Calculated properties

compound; symmetry; case; experiment; theory; remark; result
B2 ZrRu; Pm-3m; -; a = 3.25 Å (diffraction); PBE+D3; -; lattice parameter along the a axis 3.236 Å
ZrBiSe; Immm, no. 71; -; -; DFT-PBEsol; -; bulk modulus B 77 GPa
KLiReBr6; P-31c; -; -; r2SCAN+rVV10; -; "mh (∥ ab) 6.2 m₀; c-axis hole effective mass 26 m₀"
Ac4PtSe3; Cmmm, no. 65; Va_Se^{0}, 2b site (0.5, 0, 0), under Se-rich conditions; -; r2SCAN+rVV10; -; "formation energy without structural relaxation 4.91 eV; Δμ_tot 0.0 μ_B"
Al2S3; Pbcn, no. 60; lattice parameters set to Ga2S3 values; -; DFT-PBEsol; -; minimum optical phonon frequency ω_min at the Γ point (imaginary modes negative) 112.4 1/cm
AlB2-type VB2; -; (10-11) slab, film thickness 3.9 Å; VB2 (P6/mmm): work function 4.03 eV (298 K); DFT (LDA); -; work function φ 5.10 eV
Y2CoS; Cmcm, no. 63; -; -; DFT-r2SCAN; -; "shear modulus of elasticity 48.8 GPa; elastic modulus (E) 122 GPa; ν 0.25; mass density 5.22 g/cc; bulk modulus 80.5 GPa; universal anisotropy index (5G_V/GR + KV/KR − 6) 0.30"
MnPd8Ga2; C2/m, no. 12; -; -; DFT-r2SCAN; -; net magnetization 0.00 μ_B/atom
La2NiPdCu; P21/m, no. 11; -; -; DFT-r2SCAN; -; "imaginary part of the interband dielectric function at 0.5 eV 75; imaginary part of the interband dielectric function at 0.75 eV 51; imaginary part of the interband dielectric function at 1 eV 33; imaginary part of the interband dielectric function at 1.25 eV 26; imaginary part of the interband dielectric function at 1.5 eV 22; imaginary part of the interband dielectric function at 2 eV 17"
WMo2Te2S4; P3m1, no. 156; -; -; r2SCAN+rVV10; -; "imaginary part of the interband dielectric function at 3 eV 12; imaginary part of the interband dielectric function at 5 eV 13"
Ir4CuNi3; Amm2; -; -; MACE-MPA-0 (machine-learned potential); -; V/N 13.0 Å3/atom
AgCuCdGeSe4; I-4; Ag vacancy; -; DD-RSH-CAM; -; "(-1/0) thermodynamic transition level above the valence band edge 0.05 eV; (-1/0) thermodynamic transition level below the conduction band edge 1.07 eV"
Sc2Ti4O9; Cc, no. 9; -; -; r2SCAN+U and HSE06; signs depend on the cell's orientation; "piezoelectric strain coefficient d11 1.2 pC/N; piezoelectric strain coefficient d12 0.3 pC/N; piezoelectric strain coefficient d13 -0.5 pC/N; piezoelectric strain coefficient d15 4.6 pC/N; piezoelectric strain coefficient d24 -1.7 pC/N; piezoelectric strain coefficient d26 0.7 pC/N"
Heusler LuCu2In; Fm-3m; -; -; DFT-r2SCAN; -; "In 5s orbital occupancy per atom 1.1; occupied In 5s band center relative to the Fermi level -6.36 eV; In 5p orbital occupancy per atom 2.7; occupied In 5p band center relative to the Fermi level -2.87 eV"
LaPt; Cmcm, no. 63; -; -; DFT-r2SCAN; -; net magnetization 0.00 μ_B/atom
EuGa2Se4; Cccm, no. 66; -; -; r2SCAN+rVV10; -; net magnetization 0.00 μ_B/atom
Mg4VO5; R-3m, no. 166; temperature: 300; -; Boltzmann equation in r2SCAN+U; without scattering by spins; "isotropically averaged lattice contribution to the thermal conductivity at room temperature (DFT+U, r2SCAN functional) 26.5 W/(m·K); κ_lat along the lowest-conductivity axis (T = 300 K, BTE, r²SCAN+U) 17.61 W/(m·K); lattice thermal conductivity anisotropy κ_max/κ_min at room temperature (r2SCAN+U, BTE) 1.75"
ZrSiSe; P4/nmm, no. 129; conduction electrons; -; r2SCAN+SOC; The undoped crystal's own electrons and holes change the coefficient by 10 μV/K or more up to 10²⁰ per cm³ at 300 K, up to 10²¹ at 600 K and up to 10²¹ at 900 K, and the second set's often at heavier doping and lower temperature too. Those values, of which some even have their sign reversed, hang on the overlap, and on giving electrons and holes the same relaxation time. r2SCAN can close a real gap. HSE06 gives these bands no gap; "thermopower at 900 K for a doping level of 1e+18 cm⁻³ 15 μV/K; thermopower at 900 K for a doping level of 1e+19 cm⁻³ 14 μV/K; thermopower at 900 K for a doping level of 1e+21 cm⁻³ -54 μV/K"
CuCr2Se4; Fd-3m; -0.75% uniaxial strain along [111]; -; PET-OMat-S (machine-learned potential); -; "ΔE vs. the undeformed cell 0.187 meV atom⁻¹; uniaxial stress (tension positive) -0.458 GPa"
amorphous Ti33.33O66.67; -; Br_i; -; DFT-HSE06; "this method missed its lab check; a learned potential made the glass"; "standard deviation of the site distribution of vertical levels for the 0 to +1 transition, referenced to the valence band top 0.40 eV; standard deviation of the site distribution of vertical levels for the 0 to -1 transition, referenced to the valence band top 0.28 eV; standard deviation of the site distribution of vertical levels for the -1 to 0 transition, referenced to the valence band top 0.24 eV"
cubic AlAs(111)A on trigonal CaZn2As2(0001); -; -; -; r2SCAN+rVV10; -; "work of separation 1.28 J/m2; shortest distance across the interface 2.47 Å; interface dipole potential 0.381 eV"
Pt9In2Pb; P4/mmm, no. 123; -; -; Eliashberg theory (on r2SCAN's linear response, with PBEsol's spin-orbit correction); -; "Sommerfeld coefficient γ (r2SCAN, SOC-corrected where applicable) 16.54 mJ/(mol K²); anisotropic Eliashberg Tc (r2SCAN, with any spin-orbit correction) 0.0 K; EPC constant λ 0.28; superconducting critical temperature Tc from the isotropic Eliashberg equations 0.0 K; λ⟨ω²⟩ (r2SCAN, with any SOC correction) 35 meV²; logarithmic average phonon frequency ω_log in r2SCAN, including any spin-orbit correction 9.7 meV"
Ca6Zn2N; Fm-3m, no. 225; -; -; DFT-r2SCAN; -; formation energy per atom -0.38 eV/atom
C12H9MnO3S; P21/m; -; -; r2SCAN+rVV10; -; computed bandgap energy 1.92 eV
SrPd; Cmcm, no. 63; conduction electrons; -; r2SCAN+SOC; The undoped crystal's own electrons and holes change the coefficient by 10 μV/K or more up to 10²⁰ per cm³ at 300 K, up to 10²¹ at 600 K and up to 10²¹ at 900 K, and the second set's often at heavier doping and lower temperature too. Those values hang on the overlap, and on giving electrons and holes the same relaxation time; "thermopower at room temperature for a doping level of 1e+18 cm⁻³ -2 μV/K; thermopower at room temperature for a doping level of 1e+19 cm⁻³ -3 μV/K; thermopower at room temperature for a doping level of 1e+20 cm⁻³ -11 μV/K; thermopower at room temperature for a doping level of 1e+21 cm⁻³ -29 μV/K"
HfZnGaAl; Pmmm, no. 47; -; -; DFT-r2SCAN; -; formation energy per atom -0.43 eV/atom
ScZr2N3; P-3m1; -; -; isotropic Eliashberg theory in r2SCAN; -; superconducting critical temperature Tc from the isotropic Eliashberg equations 8.1 K
PdAu2Pb2; C2/c, no. 15; -; -; DFT-r2SCAN; -; computed bandgap energy 0.00 eV
Cs2AgF4; Cmce; -; -; r2SCAN and HSE06; -; "wavenumber of the most intense infrared band 365 1/cm; integrated intensity of the strongest infrared absorption band 320 km/mol; infrared intensity sum 1145 km/mol; ωLO,max 440 1/cm"
orthorhombic ZrGe2(010)/orthorhombic InS(010); -; -; -; r2SCAN+rVV10 with HSE06 band edges; this method failed a lab check: a barrier's change between two metals on one substrate; "Schottky barrier height for electrons 0.95 eV; Schottky barrier height for holes 0.94 eV"
RbCuPtSe3; P21/m, no. 11; -; -; r2SCAN+rVV10; -; "reflection dip wavelength λ_dip 490 nm; reflectance R(λ_dip) 26 %"
CuMn10N8; C2/m, no. 12; -; -; DFT-r2SCAN; -; maximum sphere-projected spin moment 3.46 μ_B